Computed values

DFT-PBEsol run on L10 AuCu in P4/mmm finished: formation energy = -0.06 eV per atom [expt.: formation enthalpy -18 kJ/mol (at 320 K, by liquid tin solution calorimetry)]
DFT-r2SCAN run on LuPd₂B₂C in I4/mmm, #139 finished: formation energy = -0.48 eV per atom
optB88-vdW run on Na2Zn in I4/mcm finished: lowest optical phonon at the zone centre (negative if imaginary) = 79.42 cm⁻¹
PET-OMAD-S (machine-learned potential) run on chalcopyrite silver gallium sulfide in I4̄2d, #122 finished: shear modulus (Hill average) = 20.36 GPa, Young's modulus (Hill average) = 55.58 GPa, elastic constant C11 = 88.96 GPa, elastic constant C12 = 64.01 GPa, elastic constant C13 = 58.11 GPa, elastic constant C33 = 80.45 GPa [expt.: shear modulus 19 GPa, Young's modulus 52 GPa, C11 86.5 GPa (chalcopyrite), C12 58.4 GPa (chalcopyrite, Brillouin scattering), C13 59.2 GPa (tetragonal, single crystal, 298 K), C33 75.8 GPa (tetragonal, single crystal, 298 K)]
r²SCAN+rVV10 run on PbSnSe₂ (lead tin selenide) in Pmn2₁, #31 finished: formation energy = -0.55 eV per atom
DFT-r2SCAN run on Ba2N in R-3m finished: density of states within about 0.2 eV of the Fermi level = 0.525 states/eV per atom, mean Fermi velocity = 3.152 10⁵ m/s
DFT-r2SCAN run on K₂IBr₃ in R3̄m, #166 finished: volume = 42.8 Å³ per atom
DFT-PBEsol run on Ni2Ga3 in P-3m1 finished: formation energy = -0.46 eV per atom
r²SCAN+rVV10 run on Rb₂PtBr₂Cl₃ in I4/mmm, #139 finished: density = 4.22 g/cm³, energy above competing phases = 42 meV/atom, cohesive energy = 3.25 eV/atom, states at Fermi level = 0.04 per eV per atom
DFT-HSE06 run on K₃Ag₃As₂ (potassium silver arsenide) in R3̄m, #166 finished: net magnetic moment = 0.00 μB per atom
PBEsol+DMFT at 600 K with a fixed double counting, paramagnetic run on MnPd₃H (manganese palladium hydride) in Pm3̄m, #221, double counting: fixed, kelvin: 600 finished: paramagnet's gap by DMFT = 0.0 eV, lasting local moment by DMFT = 4.3 μB, instantaneous local moment by DMFT = 4.37 μB
DFT-r2SCAN run on Ruddlesden–Popper Sr₃Co₂O₅Cl₂ finished: density = 4.82 g/cm³, cohesive energy = 4.92 eV/atom